Simulation summary

| Compound | Space group | Case | Functional | Result | experiment |
|---|---|---|---|---|---|
| CsYTe2 (cesium yttrium telluride) | R-3m, #166 | - | PBEsol | entropy at 298.15 K 192.48 J/(mol K); mean electronic relative permittivity 6.907; long-wavelength refractive index (mean over directions) 2.628 | - |
| Ba3Fe4MoO12 (barium iron molybdenum oxide) | C2, #5 | - | PET-OMat, harmonic, on a structure that the potential relaxed and DFT didn't | ratio of the lowest phonon gap's upper edge to its lower (1 if there is no gap) by a learned potential 1.26; zero-point energy by a learned potential 56.1 meV per atom; vibrational entropy at 298 K by a learned potential 538 J/(mol K) | - |
| ordered Rb0.75K0.25I | Pm-3m, #221 | - | PBEsol | mean electronic relative permittivity 2.883; mean linear thermal expansion coefficient at 300 K 41.65 10⁻⁶/K; mean Grüneisen parameter at 300 K 1.626; heat capacity at constant pressure at 300 K 52.52 J/(mol K); entropy at 298.15 K 115.90 J/(mol K); long-wavelength refractive index (mean over directions) 1.698 | - |
| Li2WO4 | C2/c | - | a learned potential, harmonic, on a structure that the potential relaxed and DFT didn't | ratio of the lowest phonon gap's upper edge to its lower (1 if there is no gap) by a learned potential 1.07; zero-point energy by a learned potential 74.6 meV per atom; vibrational entropy at 298 K by a learned potential 121.8 J/(mol K) | Li2WO4 (trigonal, R-3): standard entropy 113 J/(mol K) |
| intermetallic RhZn2 | Cmcm, #63 | - | PET-MAD, harmonic (on a structure that the potential relaxed and DFT didn't) | ratio of the lowest phonon gap's upper edge to its lower (1 if there is no gap) by a learned potential 1; zero-point energy by a learned potential 29.3 meV per atom; vibrational entropy at 298 K by a learned potential 101.7 J/(mol K); harmonic heat capacity at 298 K by a learned potential 71.1 J/(mol K) | - |
| breithauptite (nickel antimonide) (NiSb) | - | - | PBEsol | lowest optical phonon at the zone centre (negative if imaginary) 133.3 cm⁻¹; mean linear thermal expansion coefficient at 300 K 12.02 10⁻⁶/K; thermal expansion coefficient across the c axis at 300 K 11.59 10⁻⁶/K; thermal expansion coefficient along the c axis at 300 K 12.87 10⁻⁶/K; mean Grüneisen parameter at 300 K 1.956; heat capacity at constant pressure at 300 K 49.24 J/(mol K) | heat capacity 49.7 J/(mol K) (B8, 298 K) |
| B1 sodium hydride (NaH) | - | at p = 12 GPa | PBEsol | mean linear thermal expansion coefficient at 300 K 10.31 10⁻⁶/K; mean Grüneisen parameter at 300 K 0.872; heat capacity at constant pressure at 300 K 28.58 J/(mol K); entropy at 298.15 K 28.84 J/(mol K) | NaH (Fm-3m) at ambient pressure: linear thermal expansion coefficient 64 10⁻⁶/K (295 K, quoted from Handbook of Physical Quantities), heat capacity 36 J/(mol K) (298 K); NaH (cubic, Fm-3m) at ambient pressure: standard entropy 40 J/(mol K) (298 K) |
| hexagonal LaBr3 | P63/m | - | PBEsol | lowest optical phonon at the zone centre (negative if imaginary) 73.13 cm⁻¹; mean linear thermal expansion coefficient at 300 K 19.06 10⁻⁶/K; mean Grüneisen parameter at 300 K 1.303; heat capacity at constant pressure at 300 K 99.56 J/(mol K); entropy at 298.15 K 173.08 J/(mol K) | linear thermal expansion coefficient 28.12 10⁻⁶/K (hexagonal, single crystal, in the basal plane, normal to the prismatic plane), heat capacity 99.56 J/(mol K) (298 K), standard entropy 177.82 J/(mol K) (298 K) |
| YScIn2N4 (yttrium scandium indium nitride) | R-3m, #166 | - | PBEsol | heat capacity at constant pressure at 300 K 166.88 J/(mol K); entropy at 298.15 K 172.56 J/(mol K); long-wavelength refractive index (mean over directions) 3.005 | - |
| cubic strontium fluoride (SrF2) | Fm-3m, #225 | at p = 3 GPa | PET-OMAD-S (machine-learned potential) | lowest optical phonon at the zone centre (negative if imaginary) 233.2 cm⁻¹; mean linear thermal expansion coefficient at 300 K 14.86 10⁻⁶/K; mean Grüneisen parameter at 300 K 1.537; heat capacity at constant pressure at 300 K 68.67 J/(mol K); entropy at 298.15 K 78.63 J/(mol K) | SrF2 (CaF2 structure, Fm-3m) at ambient pressure: Grüneisen parameter 1.62 (thermodynamic); SrF2 (Fm-3m) at ambient pressure: heat capacity 69.9 J/(mol K) (polycrystal, cast), standard entropy 82.13 J/(mol K) (298 K); SrF2 (fluorite, Fm-3m) at ambient pressure: linear thermal expansion coefficient 17.9 10⁻⁶/K (293 K) |
| HfZrN3 | C2/m | - | PBEsol, quasi-harmonic to first order, at constant pressure | heat capacity at constant pressure at 300 K by PBEsol 95.0 J/(mol K) | - |
| intermetallic NiPt3Al4 | Im-3m, #229 | - | PBEsol | mean linear thermal expansion coefficient at 300 K 15.02 10⁻⁶/K; mean Grüneisen parameter at 300 K 3.110; heat capacity at constant pressure at 300 K 194.16 J/(mol K); entropy at 298.15 K 285.60 J/(mol K) | - |
| LiBF4 | Pmn21 | - | a learned potential, harmonic, at constant volume, on a structure that the potential relaxed and DFT didn't | harmonic heat capacity at 298 K by a learned potential 103.2 J/(mol K) | - |
| sphalerite (zinc(II) sulfide) (ZnS) | - | - | PBEsol | mean linear thermal expansion coefficient at 300 K 6.282 10⁻⁶/K; mean Grüneisen parameter at 300 K 0.776; heat capacity at constant pressure at 300 K 45.10 J/(mol K); entropy at 298.15 K 58.58 J/(mol K) | linear thermal expansion coefficient 7 10⁻⁶/K (300 K, multispectral grade), Grüneisen parameter -0.14 (zincblende, low-temperature limit, from thermal expansion), heat capacity 44.8 J/(mol K) (300 K, multispectral grade, hot isostatically pressed), standard entropy 57.7 J/(mol K) (298 K, more stable of two crystalline forms) |
| rock-salt SnTe | Fm-3m | - | PET-OMAD-S (machine-learned potential) | mean linear thermal expansion coefficient at 300 K 16.86 10⁻⁶/K; mean Grüneisen parameter at 300 K 1.666; heat capacity at constant pressure at 300 K 50.44 J/(mol K); entropy at 298.15 K 100.32 J/(mol K) | linear thermal expansion coefficient 21 10⁻⁶/K (cubic, 270 K), heat capacity 51.5 J/(mol K) (298.15 K), standard entropy 101.3 J/(mol K) (298 K) |
| TmPt2B (thulium platinum boride) | P6_222, #180 | - | r2SCAN, quasi-harmonic to first order, at constant pressure, with the electrons' part, if any | heat capacity at constant pressure at 300 K by r2SCAN 88.8 J/(mol K) | - |